Calculated properties

Y2CoIr3 (R-3m) | DFT-r2SCAN | density of states at the Fermi level: 0.53 per eV per atom
LaRu₂SiP (I4mm) | DFT-r2SCAN | CIELAB lightness: 72 | CIE 1976 a* coordinate: -5 | b* (CIELAB color): 4 | C*ab: 6
ordered Cs₀.₅Rb₁.₅S (P-4m2) | r2SCAN+rVV10 | me* in the ab plane: 0.36 mₑ | electron mass parallel to the c-axis: 0.37 mₑ
Na2ZnMn2O6 (C2/m) | r2SCAN+U shifted to the HSE06 gap | refractive index in the long-wavelength limit: 2.12 | ε_inf: 4.49 | index of refraction at 589 nm: 2.21 | long-wavelength refractive-index anisotropy: 0.258 | optical birefringence at 589 nm: 0.305 | Abbe coefficient: 16
HfTa₂B₄ (Immm) | DFT-r2SCAN | volume per atom: 10.6 Å³ per atom
SrZn2GaSi (Imm2) | DFT-r2SCAN | ⟨q_Bader⟩(Sr): 1.36 e | ⟨q_Bader⟩(Zn): -0.19 e | ⟨q_Bader⟩(Ga): -0.12 e | ⟨q_Bader⟩(Si): -0.86 e
TiS₃ (1 0 -1) (P2₁/m), S termination above 2 S | r2SCAN+rVV10 | outward displacement of the outermost S atoms relative to the slab centre: -0.01 Å
VPd₂Au (P4/mmm) | DFT-r2SCAN | elastic tensor component C11: 265 GPa | elastic tensor component C12: 97.6 GPa | elastic tensor component C13: 133 GPa | elastic tensor component C33: 217 GPa | elastic tensor component C44: 66.5 GPa | elastic tensor component C66: 27.4 GPa
Ba₂Fe₂Si₂C (C2/m) | DFT-r2SCAN | electron occupation of the 5p subshell per barium atom: 6.0 | occupied Ba 5p band center relative to the Fermi level: -13.38 eV | electron occupation of the 3d subshell per iron atom: 6.8 | occupied Fe 3d band center relative to the Fermi level: -2.33 eV | electron occupation of the 3p subshell per silicon atom: 3.4 | occupied Si 3p band center relative to the Fermi level: -2.28 eV
C₇H₁₁N₃O₂S (P-1) | r2SCAN+rVV10 shifted to the HSE06 gap | refractive index in the long-wavelength limit: 1.77 | ε_inf: 3.14 | index of refraction at 589 nm: 1.84 | long-wavelength refractive-index anisotropy: 0.359 | optical birefringence at 589 nm: 0.465 | Abbe coefficient: 14
Y₂GaAl₂ (C2/m) | DFT-r2SCAN | electron occupation of the 3p subshell per aluminum atom: 2.2 | occupied Al 3p band center relative to the Fermi level: -2.48 eV
CuMnSb2Se5 (Cmc21) | r2SCAN+rVV10 | modulus of the manganese nuclear quadrupole coupling e²Qq/h: 8.40 MHz | highest pure quadrupole resonance frequency of manganese: 2.37 MHz
Ca₃Pt₂P₃ (Cmcm) | DFT-r2SCAN | volume per atom: 20.3 Å³ per atom
bilayer with CaFI on top of GeH | r2SCAN+rVV10 with HSE06 band edges (remark: this method failed a lab check: barrier for holes) | barrier height for holes going from GeH to CaFI: 1.89 eV
Mg2STe (P3m1), +2.25% biaxial strain in the (0001) plane | CAM-B3LYP | calculated minimum direct band gap: 5.133 eV | strain energy: 7.280 meV/atom | ⟨σ∥⟩ (tension positive): 1.830 GPa
Fe₆NiP₄ (P-6m2) | DFT-r2SCAN | density ρ: 6.86 g/cm³
SbAsO4 (P21/m), (011) surface, ending in half a plane of O over AsO, half a plane of O and Sb | r2SCAN+rVV10 | outward displacement of the outermost O atoms relative to the slab centre: -0.24 Å
rock-salt CdS (Fm-3m), +3% uniaxial strain along [001] | DFT-PBEsol (remark: without LO-TO splitting) | top zone-centre optical mode: 161 1/cm; vs expt.: CdS (F-43m): highest zone-centre phonon = 246 cm⁻¹ (film, 4.1 nm, 100 K, in situ resonant Raman)
BaRh₂B₂ (I4/mmm) | r2SCAN+SOC (remark: The undoped crystal's own electrons and holes change the coefficient by 10 μV/K or more up to 10²¹ per cm³ at 300 K, up to 10²¹ at 600 K and up to 10²¹ at 900 K, and the second set's often at heavier doping and lower temperature too. Those values hang on the overlap, and on giving electrons and holes the same relaxation time. r2SCAN can close a real gap) | ratio of a-axis electrical conductivity to relaxation time at 300 K without doping: 240 ×10¹⁸ per Ω m s | ratio of a-axis electrical conductivity to relaxation time at 600 K without doping: 240 ×10¹⁸ per Ω m s | ratio of a-axis electrical conductivity to relaxation time at 900 K without doping: 250 ×10¹⁸ per Ω m s | σcc/τ at zero doping and T = 300 K: 110 ×10¹⁸ per Ω m s | σcc/τ at zero doping and T = 600 K: 110 ×10¹⁸ per Ω m s | σcc/τ at zero doping and T = 900 K: 110 ×10¹⁸ per Ω m s
Sr₃Pt₄Zn₄ (Immm) | DFT-r2SCAN | formation energy per atom: -0.76 eV/atom
Ca₂ScPd₄Ga₃ (P-4m2) | DFT-r2SCAN | Ca 3d PDOS at EF (states/eV/Ca atom): 0.40 | Sc 3d PDOS at EF (states/eV/Sc atom): 0.91 | Pd 4d PDOS at EF (states/eV/Pd atom): 0.23 | Ga 4s PDOS at EF (states/eV/Ga atom): 0.053 | Ga 4p PDOS at EF (states/eV/Ga atom): 0.61
Ba₃PdBi₂ (Pnma) | r2SCAN+rVV10 | me*: 0.52 mₑ
Fd-3m Ge(110) on P-4m2 InGaAs2(100) [zincblende (110)] | r2SCAN+rVV10 | work of separation (WoS): 1.89 J m⁻² | minimum atom–atom distance between film and substrate: 2.46 Å | interface dipole potential: 0.0768 eV
ordered Ga₀.₂₅Al₀.₇₅N (I-42m), temperature: 300 | Boltzmann equation in PET-MAD, on a structure that the potential relaxed and DFT didn't | mean phonon thermal conductivity κph at 300 K from the Peierls-Boltzmann equation with a learned interatomic potential: 100.19 W/mK | lattice thermal conductivity along the most conductive direction at 300 K from the Boltzmann transport equation with a machine-learned potential: 103.26 W/mK | MLIP-BTE phonon thermal conductivity at 300 K, minimised over all directions: 94.04 W/mK | κL,max/κL,min at 300 K (MLIP, BTE): 1.10 | average lattice thermal conductivity without isotope scattering at 300 K from the Boltzmann transport equation with a machine-learned interatomic potential: 104.54 W/mK | average phonon broadening relative to mode frequency at 300 K from the BTE with a machine-learning force field: 0.25 %